DFT results

ZnCN2 in I-42d, No. 122, N self-interstitial (N_i), in equilibrium with the phases into which the crystal would decompose | r²SCAN with HSE06 band edges | defect formation energy at the valence band maximum (q = +1) 1.24 eV | defect formation energy at the valence band maximum (q = 0) 4.00 eV | defect formation energy at the valence band maximum (q = -1) 6.13 eV | defect formation energy at the valence band maximum (q = -2) 9.72 eV | defect formation energy at the valence band maximum (q = -3) 13.06 eV
In2Ga2Se5Te in Cm, No. 8, 2D sheet, 1 layer | rVV10 | cleavage energy 0.35 J m-2
LiRaFeF6 in P312, (11-20) surface, 8.0 Å film | r²SCAN+rVV10 | largest on-site spin moment 4.163 μB
LaNbO4 in I41/amd, No. 141 | MS-PBEl | volume 16.7 Å3/atom [measured: LaNbO4 (C2/c): volume 13.95 Å³/atom (diffraction)]
(ZrO2)0.614(Ta2O5)0.136(TiO2)0.25 glass | r²SCAN+rVV10 (remark: a learned potential made the glass) | density ρ 5.85 g/cc
InPS4 in I-4 | r²SCAN with HSE06 band edges | p-type doping limit above the VBM 0.39 eV
V2AlC (0001) (P63/mmc)/LiO (11-20) (P63/mmc) | r²SCAN+rVV10 | d_min (film–substrate) 1.94 Å | dipole-induced potential shift at the interface 1.52 eV
chalcopyrite ZnGeN2, temperature: 300 | Boltzmann equation in PET-MAD, on a structure that the potential relaxed and DFT didn't | average κL at room temperature (MLIP, BTE) 64.50 W/(m K) | lattice contribution to the thermal conductivity at room temperature, maximum over all directions (Boltzmann transport, machine-learnt potential) 67.79 W/(m K) | lattice contribution to the thermal conductivity at room temperature, minimized over direction (Boltzmann equation, ML interatomic potential) 62.86 W/(m K) | highest-to-lowest directional ratio of lattice thermal conductivity κl at room temperature obtained by solving the BTE with a machine learning potential (MLP) 1.08 | isotropic average of κl at room temperature in the absence of isotopic disorder (MLFF-based Boltzmann transport calculation) 71.14 W/(m K) | MLIP-BTE average phonon linewidth normalized by frequency at room temperature 0.60 %
Hf4NbC4N in Cm | r2SCAN | magnetic moment per atom 0.00 μ_B/atom
CaCdSeS in R3m, No. 160 | HSE06+D3 | computed minimum vertical gap between the valence and conduction bands 3.28 eV | density ρ 4.97 g/cc | formation energy ΔEcp relative to the most competing phases 75 meV per atom
Sn2TeSe3 in Pm | r²SCAN+rVV10 | ⟨ωph⟩ 125 cm^-1 | Debye characteristic temperature from the first moment of the phonon spectrum 240 K | largest gap in the phonon spectrum 0 cm^-1 | zero-point vibrational energy (ZPVE) 23.3 meV per atom | gravimetric heat capacity at constant volume (298 K) 0.240 kJ/(kg K)
BaTa2S6 in C2/m, No. 12 | r²SCAN+rVV10 | formation energy relative to the convex hull 123 meV per atom | cohesive energy Ec 5.47 eV/atom | density ρ 4.82 g/cc | formation enthalpy with spin-orbit coupling -1.315 eV/atom